First-principles data

crystal, space group, system, theory, remark, result, lab value
rhombohedral GeSb₂S₄, R3m, under -0.8% of biaxial strain in the (0001) plane, rev-vdW-DF2, -, lattice constant a 3.832 Å; lattice constant c 38.08 Å, -
monoclinic strontium ferrate(IV), C2/m, -, HSE06, -, sizes of the largest moments within atomic spheres (Fe) 3.86 μB; sizes of the largest moments within atomic spheres (O) 0.11 μB, "SrFeO3 (Pm-3m): ordered moment = 0.3 μB (for O, approximate value, neutron diffraction); SrFeO3 (cubic perovskite, Pm-3m): ordered moment = 2.96 μB (single crystal, for Fe, 2 K, single-crystal neutron diffraction)"
monoclinic Ba₄PdRe₂O₁₂, C2/m, -, r2SCAN shifted to the HSE06 gap, -, refractive index at 589 nm (nearly perpendicular to the bc plane) 2.44; refractive index at 589 nm (at 3° from c) 2.61; refractive index at 589 nm (along b) 2.61, -
monoclinic La₄SnGeTe₂, P2/m, -, r2SCAN+rVV10, -, absorption of a small sphere in water (400 to 700 nm) 14 μm²/μm³; absorption of a small sphere in water (700 to 1350 nm) 6.7 μm²/μm³, -
tetragonal Ca₂Au₂Bi, P4/mbm, -, r2SCAN+rVV10, -, field gradient Vzz (Ca) 2.02 ×10²¹ V/m²; field gradient's asymmetry (Ca) 0.81; quadrupole coupling size (Ca) 1.99 MHz; highest NQR line (Ca) 0.396 MHz; field gradient Vzz (Bi) 8.58 ×10²¹ V/m²; field gradient's asymmetry (Bi) 0.00, -
tetragonal Ta₃W₄Cr, P4/mmm, -, r²SCAN, "metallic, and in good metals electrons carry most of the heat", bulk over shear modulus 2.70; longitudinal sound speed 4.81 km/s; transverse sound speed 2.39 km/s; mean sound speed 2.69 km/s; Debye temperature 317 K; minimum lattice thermal conductivity 0.84 W/(m K), -
Cu2InTe3, Imm2, -, r2SCAN+rVV10, -, interband ε2 (3 eV) 5.5; interband ε2 (5 eV) 10, -
Ba5SiO4Br6, C2/c, -, r2SCAN+rVV10, -, energy above hull 0.0 meV/atom; cohesive energy 5.17 eV/atom; density 4.88 g/cm³, -